We ran DFT-PBEsol on Si3Ge6C (R3m) (-2% uniaxial strain along [0001]) and found that its density of states within about 0.2 eV of the Fermi level is 0.076 states/eV per atom, its energy relative to the unstrained cell is 4.526 meV/atom and its uniaxial stress, positive in tension is -3.614 GPa. When Li2InBS4 (I-4) is calculated with DFT-PBEsol, the elastic constant C33 is 69.07 GPa, the elastic constant C44 is 35.38 GPa, the Poisson's ratio (Hill average) is 0.303, the longitudinal speed of sound in a polycrystal is 5.237 km/s, the transverse speed of sound in a polycrystal is 2.784 km/s and the elastic Debye temperature is 350.4 K. We ran r²SCAN+rVV10 shifted to the HSE06 gap on C14H12ClIN2O3 (P-1) and found that its onset of direct absorption at 1 per μm is 4.08 eV, its theoretical onset above band gap is 0.09 eV, its onset of direct absorption at 10 per μm is 4.21 eV, its direct absorption at 589 nm is 0.00 per μm and its efficiency of an ideal solar cell 0.5 μm thick by direct absorption is 0.0 %. We ran r²SCAN+rVV10 on C4H14N2O11S2U (C2/c) and found that its electron density of states mass is 42 m_e, its effective density of conduction states at 300 K is 6.8e+21 per cm³, its distance to the next conduction band is 0.00 eV, its hole mass is 13 m_e, its hole density of states mass is 11 m_e and its effective density of valence states at 300 K is 8.9e+20 per cm³. We ran r²SCAN+SOC on p-type conduction in Sn5O6 (P2_1/c) and found that its Seebeck coefficient at 300 K (doping 1e+18 per cm³) is 579 μV/K, its Seebeck coefficient at 300 K (doping 1e+19 per cm³) is 382 μV/K, its Seebeck coefficient at 300 K (doping 1e+20 per cm³) is 201 μV/K and its Seebeck coefficient at 300 K (doping 1e+21 per cm³) is 60 μV/K. We ran DFT-r2SCAN on Sc6PdP2Se3 (C2/m) and found that its states at the Fermi level per eV per atom of its element (Sc 3d) is 0.82, its states at the Fermi level per eV per atom of its element (Pd 4d) is 0.099, its states at the Fermi level per eV per atom of its element (P 3p) is 0.051 and its states at the Fermi level per eV per atom of its element (Se 4p) is 0.065. When ScAl3 (I4/mmm) is calculated with DFT-r2SCAN, the energy of formation is -0.43 eV per atom. In experiments on ScAl3 (L12 ordered cubic, Pm-3m), the formation enthalpy is -174 kJ/mol (300 K). When Zr2Pd2InSb (I-42d) is calculated with r²SCAN shifted to the HSE06 gap, the refractive index at long wavelengths is 4.41, the electronic permittivity is 19.4, the refractive index at 589 nm is 4.92, the birefringence at long wavelengths is 0.007, the birefringence at 589 nm is 0.402 and the onset of direct absorption at 1 per μm is 0.82 eV. We ran DFT-r2SCAN on Th2N3H (P3m1) and found that its electron mass (in the ab plane) is 0.57 m_e and its electron mass (along c) is 1.2 m_e. When FeNi3Cu4 (C2/m) is calculated with DFT-r2SCAN, the states at the Fermi level per eV per atom of its element (Fe 3d) is 0.60, the states at the Fermi level per eV per atom of its element (Ni 3d) is 0.80 and the states at the Fermi level per eV per atom of its element (Cu 3d) is 0.12. We ran DFT-r2SCAN on La6RuZn2 (Amm2) and found that its reflectance (450 nm) is 61 %, its reflectance (550 nm) is 61 %, its reflectance (633 nm) is 64 % and its reflectance (650 nm) is 65 %. When amorphous Si39.1Al2.5O11.1N47.3 is calculated with r²SCAN with HSE06's shift (remark: a learned potential made the glass), the theoretical Tauc gap is 4.726 eV and the refractive index at 633 nm is 1.954. When Dy2Zn(SO4)2(TeO3)2 (P-1) is calculated with DFT-r2SCAN, the rms displacement at 298 K (Dy, a) is 0.081 Å, the rms displacement at 298 K (Dy, b) is 0.077 Å, the rms displacement at 298 K (Dy, c) is 0.078 Å, the rms displacement at 298 K (Zn, a) is 0.085 Å, the rms displacement at 298 K (Zn, b) is 0.099 Å and the rms displacement at 298 K (Zn, c) is 0.089 Å. When CuMoC2O4NH5 (P-1) is calculated with DFT-HSE06, the sizes of the largest moments within atomic spheres (Cu) is 0.73 μB. When Zn2SnTe4 (P-42m) is calculated with r²SCAN+rVV10, the mean phonon frequency is 117 cm-1, the Debye temperature of the mean phonon frequency is 224 K, the widest phonon gap is 8 cm-1, the zero point energy is 21.7 meV/atom and the isochoric specific heat at 298 K is 0.222 J/(g K). When LaZn10Al2 (Fmmm) is calculated with phonons alone in r²SCAN, at 300 K, the mean free path of electrons at 300 K in r2SCAN, with any correction for spin-orbit coupling is 8.8 nm and the phonon-limited resistivity at 300 K in r2SCAN, with any correction for spin-orbit coupling is 20.89 μΩ cm.